First-principles data

PET-OMAD-S (machine-learned potential) predicts that elemental rhodium (Rh) has an isotropically averaged linear thermal expansion coefficient (TEC) at room temperature of 8.399 10⁻⁶/K, a thermodynamic Grüneisen parameter γ_th at room temperature of 2.403, a C_p(300 K) of 23.82 J/(mol K) and a S_298.15 of 29.74 J/(mol K). When it is measured, the linear thermal expansion coefficient is 8 10⁻⁶/K (at STP), the Grüneisen parameter is 2.26 (at normal volume (V/V0 = 1)), the heat capacity is 25.4 J/(mol K) (293 to 373 K) and the standard entropy is 7.53 cal/(mol K) (fcc). PBEsol+DMFT at 600 K predicts that cubic monostrontium ruthenate (SrRuO3) (double counting: following, kelvin: 600) has a magnetic-ion character at the poorer band edge in DMFT, set to 0 if gapless or if a wide band determines the gap of 0.0 % and an electronic heat capacity coefficient by DMFT of 39.0 mJ/(mol K²). In the lab, SrRuO3 (Pnma) shows a Sommerfeld coefficient of 30 mJ/(mol K²) (from 1 to 7 K, by relaxation calorimetry, on a polycrystal). PBEsol+DMFT at 600 K with a fixed double counting gives monoclinic Ni5Sb (space group C2/m) (double counting: fixed, kelvin: 600) a magnetic-ion character at the poorer band edge in DMFT, set to 0 if gapless or if a wide band determines the gap of 0.0 % and an electronic heat capacity coefficient by DMFT of 21.6 mJ/(mol K²). a learned potential, quasi-harmonic to first order, at constant pressure, on a structure that the potential relaxed and DFT didn't predicts that orthorhombic BMn2Mo (space group Cmcm) has a heat capacity at constant pressure at 300 K by a learned potential of 82.8 J/(mol K). a learned potential, harmonic, at constant volume, on a structure that the potential relaxed and DFT didn't predicts that CaLaPdH5 (space group I4mm) (element: H) has a harmonic vibrational heat capacity at T = 298 K using a machine-learning force field (MLFF) of 109.6 J/(mol K). PBEsol gives wurtzite gallium(III) antimonide (GaSb) a lowest optical phonon frequency at Γ (imaginary shown as negative) of 38.03 1/cm, an isotropically averaged linear thermal expansion coefficient (TEC) at room temperature of 6.077 10⁻⁶/K, a basal-plane linear expansion coefficient α_⊥ at room temperature of 5.792 10⁻⁶/K, a CTE ∥ c at room temperature of 6.645 10⁻⁶/K, a thermodynamic Grüneisen parameter γ_th at room temperature of 0.679 and a C_p(300 K) of 47.78 J/(mol K). Experiment gives GaSb (F-43m) a Grüneisen parameter of 0.75 (high-temperature value, thermal expansion) and a heat capacity of 49.379 J/(mol K). Experiment gives GaSb (cubic, F-43m) a linear thermal expansion coefficient of 6.1 10⁻⁶/K (single crystal, 300 K). Experiment gives GaSb (zincblende, F-43m) a linear thermal expansion coefficient of 6.9 10⁻⁶/K (300 K). PET-MAD, by thermodynamic integration gives orthorhombic RuSi3Th2 (space group Fmmm) a melting point predicted by a universal machine-learning interatomic potential of 1812 K, a latent heat of fusion (universal MLIP) of 172.8 kJ/mol and a ΔV/V on melting (uMLIP) of 5.1 %. PBEsol gives rhombohedral sodium yttrium oxide (NaYO2) (space group R-3m) a lowest optical phonon frequency at Γ (imaginary shown as negative) of 132.7 1/cm, an isotropically averaged linear thermal expansion coefficient (TEC) at room temperature of 14.58 10⁻⁶/K, a basal-plane linear expansion coefficient α_⊥ at room temperature of 10.15 10⁻⁶/K, a CTE ∥ c at room temperature of 23.43 10⁻⁶/K, a thermodynamic Grüneisen parameter γ_th at room temperature of 1.418 and a C_p(300 K) of 86.16 J/(mol K). a learned potential, harmonic, at constant volume, on a structure that the potential relaxed and DFT didn't gives orthorhombic CrFLaO4 (space group Pnma) a harmonic vibrational heat capacity at T = 298 K using a machine-learning force field (MLFF) of 133.7 J/(mol K). PET-OMAD-S (machine-learned potential) gives rhombohedral CuY (space group R-3m) an isotropically averaged linear thermal expansion coefficient (TEC) at room temperature of 14.17 10⁻⁶/K, a thermodynamic Grüneisen parameter γ_th at room temperature of 1.533, a C_p(300 K) of 49.58 J/(mol K) and a S_298.15 of 85.40 J/(mol K). PET-OMAD-S (machine-learned potential) predicts that rock-salt TaC (space group Fm-3m) (at 4 GPa) has an isotropically averaged linear thermal expansion coefficient (TEC) at room temperature of 6.183 10⁻⁶/K, a thermodynamic Grüneisen parameter γ_th at room temperature of 2.146, a C_p(300 K) of 36.86 J/(mol K) and a S_298.15 of 46.36 J/(mol K). As measured, TaC (B1 (NaCl), Fm-3m) at ambient pressure has a linear thermal expansion coefficient of 6.3 10⁻⁶/K (MC_x). As measured, TaC (B1, Fm-3m) at ambient pressure has a heat capacity of 36.85 J/(mol K) (300 K, stoichiometric). As measured, TaC (Fm-3m) at ambient pressure has a standard entropy of 10.11 cal/(mol K) (298 K). PET-OMAD-S (machine-learned potential) gives wurtzite AlN (space group P63mc) (at 10 GPa) a lowest optical phonon frequency at Γ (imaginary shown as negative) of 222.9 1/cm, an isotropically averaged linear thermal expansion coefficient (TEC) at room temperature of 1.774 10⁻⁶/K, a basal-plane linear expansion coefficient α_⊥ at room temperature of 2.971 10⁻⁶/K, a CTE ∥ c at room temperature of -0.620 10⁻⁶/K, a thermodynamic Grüneisen parameter γ_th at room temperature of 0.517 and a C_p(300 K) of 29.42 J/(mol K). In the lab, AlN (P63mc) at ambient pressure shows a linear thermal expansion coefficient of 4.6 10⁻⁶/K (ceramic, 98% AlN). In the lab, AlN (hexagonal, P63mc) at ambient pressure shows a linear thermal expansion coefficient of 5.27 10⁻⁶/K (in the basal plane, 293 to 1073 K) and a linear thermal expansion coefficient of 4.2 10⁻⁶/K (along c). In the lab, AlN (wurtzite, P63mc) at ambient pressure shows a heat capacity of 30 J/(mol K) (300 K). PET-OMAD-S (machine-learned potential) predicts that rock-salt NbC (space group Fm-3m) has an isotropically averaged linear thermal expansion coefficient (TEC) at room temperature of 9.148 10⁻⁶/K, a thermodynamic Grüneisen parameter γ_th at room temperature of 2.547, a C_p(300 K) of 38.68 J/(mol K) and a S_298.15 of 41.34 J/(mol K). In the lab, NbC (Fm-3m) shows a linear thermal expansion coefficient of 7 10⁻⁶/K, a heat capacity of 8.92 cal/(mol K) (298 K) and a standard entropy of 37.26 J/(mol K) (298 K). PET-OMAD-S (machine-learned potential) gives MgAgSb (space group F-43m) an isotropically averaged linear thermal expansion coefficient (TEC) at room temperature of 19.76 10⁻⁶/K, a thermodynamic Grüneisen parameter γ_th at room temperature of 2.073, a C_p(300 K) of 74.76 J/(mol K) and a S_298.15 of 121.59 J/(mol K). As measured, MgAgSb (F-43m) has a linear thermal expansion coefficient of 21 10⁻⁶/K (300 to 693 K, high-temperature powder X-ray diffraction). a learned potential, harmonic, at constant volume, on a structure that the potential relaxed and DFT didn't gives monoclinic Na3S3SeV (space group Cc) a harmonic vibrational heat capacity at T = 298 K using a machine-learning force field (MLFF) of 183.2 J/(mol K). PET-OMAD-S (machine-learned potential) predicts that tetragonal KNaTe (space group P4/nmm) has a lowest optical phonon frequency at Γ (imaginary shown as negative) of 56.71 1/cm, an isotropically averaged linear thermal expansion coefficient (TEC) at room temperature of 31.51 10⁻⁶/K, a basal-plane linear expansion coefficient α_⊥ at room temperature of 35.08 10⁻⁶/K, a CTE ∥ c at room temperature of 24.38 10⁻⁶/K, a thermodynamic Grüneisen parameter γ_th at room temperature of 1.323 and a C_p(300 K) of 75.81 J/(mol K).